r²SCAN predicts that Ni2Si (Pnma) (-2.25% biaxial strain in the (100) plane) has a lattice constant a of 5.120 Å, a lattice constant b of 3.611 Å, a lattice constant c of 6.848 Å, a density of 7.631 g/cm³, a mean distance to the nearest neighbour of 2.261 Å and a shortest distance from Si to its first shell of neighbours of 2.232 Å. Experiment gives Ni2Si (Pnma) a = 4.99, b = 3.72, c = 7.03 Å (diffraction, on the paper's own axes). Experiment gives unstrained Ni2Si (Pnma) a density of 7.2 g/cm³ (290 K).

LAK predicts that orthorhombic TlPbI3 (thallium lead iodide) (Cmcm) has a lattice constant a of 4.765 Å, a lattice constant b of 15.530 Å and a lattice constant c of 12.139 Å. When it is measured, a = 4.625, b = 14.885, c = 11.857 Å (diffraction, on the paper's own axes).

r²SCAN predicts that P substituting for Se (3-fold site) in CuBSe2 (C2/m) (1 in 16) has a lattice constant a of 10.22 Å, a lattice constant b of 7.121 Å, a lattice constant c of 4.038 Å, a mean distance from the doped site to its nearest neighbour of 1.939 Å and a change in volume per atom of -1.697 %.

HSE06 predicts that monoclinic K2PbHfTe4 (P2/m) (at a pressure of 1.5 GPa) has a lattice constant a of 7.817 Å, a lattice constant b of 4.330 Å, a lattice constant c of 8.311 Å, a density of 5.996 g/cm³, a mean distance to the nearest neighbour of 3.073 Å and a shortest distance from Hf to its first shell of neighbours of 2.870 Å.